First-principles data

Compound, Space group, System, Theory, Mean atomic volume [Å³/atom], experimental value
beta-cristobalite silica, I4̄2d, at p = 8 GPa, PBEsol, 11.7, SiO2 (P3221) at ambient pressure: volume = 12.56 Å³/atom (diffraction)
rhombohedral GaAsO₃, R3m, -, r2SCAN+D4, 12.3, -
tetragonal GaBP₂, P4̄m2, -1.5% (001) biaxial strain, optB88-vdW, 15.6, -
tetragonal TaAlRu₂, P4/mmm, -, PBE, 14.8, -
tetragonal NiThN₂, P4/mmm, -, r2SCAN, 12.7, -
zinc-blende InP, F-43m, -, GFN1-xTB (tight binding), 26.7, volume = 25.27 Å³/atom (diffraction)
orthorhombic Sr₂MgSb₂, Ibam, -, PBE, 34.3, -
tetragonal SrCaW₂O₈, I4̄, -, PBEsol, 13.7, -
cubic MnNiP, F4̄3m, -, PBE, 13.6, -
rhombohedral PbCaZr₂O₆, R3m, -, SevenNet-0 (machine-learned potential), 15.0, -
monoclinic Na₃LiBe₂F₈, C2/c, -, PBEsol, 10.8, -
CuCrO(AsO4), C2/c, -, r2SCAN+U, 11.2, -